Computed values

At the r²SCAN level, Cs2NaS (P4/nmm) shows an atomic volume of 46.5 Å^3/atom.
At the PBEsol+DMFT at 600 K with a fixed double counting, paramagnetic level, TiVMn (Cmcm) (double counting: fixed, kelvin: 600) shows an energy gap from paramagnetic DMFT of 0.0 eV, a mass renormalisation factor within DMFT of 1.3, a γ_DMFT per f.u. of 6.3 mJ/(mol K²), a largest PM-state long-lived site magnetic moment along one axis calculated with DMFT of 0.3 μ_B and a largest equal-time local moment along one axis in DMFT of 2.12 μ_B.
According to r2SCAN0, Cs2SO4 (Pnma) has a magnetic moment per atom of 0.00 Bohr magnetons per atom.
According to r2SCAN+rVV10, PbHfS3 (Pnma) has an atomic volume of 23.5 Å^3/atom. Experimentally, it has a volume of 23.40 Å³/atom (diffraction).
According to r²SCAN, Ba2AgAu (Amm2) has a ΔE_f of -0.52 eV per atom.
At the r2SCAN+rVV10 level, KCuZrSe3 (Cmcm) shows an atomic volume of 23.7 Å^3/atom.
According to PBE+U, Fe2O3 (Cmc21) has a magnetic moment per atom of 0.00 Bohr magnetons per atom. Experimentally, Fe2O3 (γ (cubic, spinel type), Fd-3m) has a saturation moment per atom of 0.478 μB (at saturation).
At the r²SCAN level, CaZnF4 (I41/a) shows an ε_∞ (r2SCAN) of 2.27.
According to GGA-PBEsol, β-cristobalite SiO2 (I-42d) has an electron band mass of 0.55 m0. In the lab, SiO2 (amorphous) shows an electron mass of 0.5 m_e (film, tunnelling effective mass, thermally grown thin oxide, Fowler-Nordheim tunnelling).
At the r²SCAN level, Na2PdTe2 (Immm) shows a magnetic moment per atom of 0.00 Bohr magnetons per atom.
According to phonons alone in r2SCAN, at 300 K, Ru2GaAl2 (I4/mmm) has a mean free path of conduction electrons at room temperature with the r2SCAN meta-GGA of 18.2 nm.
According to r2SCAN, a crystal of GeO2 with aluminum doping of 10^18 per cm³, thermally annealed at 850 °C following 900 °C growth at anion share 1 under hydrogen at 10^0 bar (remark: hydrogen from H2 or its compound with the anion, whichever gives it the lower chemical potential; an upper limit) has a log10 of the number of compensating elementary charges per cm³ of 12.
At the r²SCAN level, Ta2B (P-3m1) shows a lowest ω_opt(Γ) (< 0 if imaginary) of 122.9 cm-1.
At the r²SCAN level, ScIn (P4/mmm) shows a magnetic moment per atom of 0.00 Bohr magnetons per atom.
At the r2SCAN+rVV10 level, a sheet of CdCl2-type CoCl2 (R-3m) (3 layers) shows a cleavage energy of 0.23 J/m2.
At the r2SCAN+U level, LiNiNbO4 (C2/m) shows a mass density of 4.66 g/cm³.
At the r²SCAN level, Th2O(PO4)2 (C2/m) shows a mass density of 5.18 g/cm³, a ΔE vs. competing phases of 10 meV/atom and a crystal binding energy relative to isolated atoms of 6.69 eV per atom.
According to revTPSS, zinc-blende MgSe (F-43m) has an E − E_rocksalt of 53.52 meV/atom.
At the HSE level, PbS (I4_1/amd) shows a calculated band gap of 1.70 eV. Measurements on PbS (phase not stated) find a band gap of 0.41 eV (bulk value).
At the r²SCAN level, cubic perovskite CsMgF3 shows a mass density of 4.82 g/cm³, a ΔE vs. competing phases of 48 meV/atom and a crystal binding energy relative to isolated atoms of 4.46 eV per atom.
According to r²SCAN, LuBi (Pm-3m) has a magnetic moment per atom of 0.00 Bohr magnetons per atom.
According to HSE, PbBi2Ta2O9 (Fmm2) has a calculated smallest direct gap of 4.26 eV.
According to HSE, CaSb2Te4 (R-3m) has a calculated smallest direct gap of 0.78 eV.
At the GLLB-SC level, CdS (Cmc2_1) shows a m_h* (harmonic average over directions) of 0.419 m0. In the lab, CdS (phase not stated) shows a hole mass of 0.81 m_e (1.7 K, cyclotron resonance).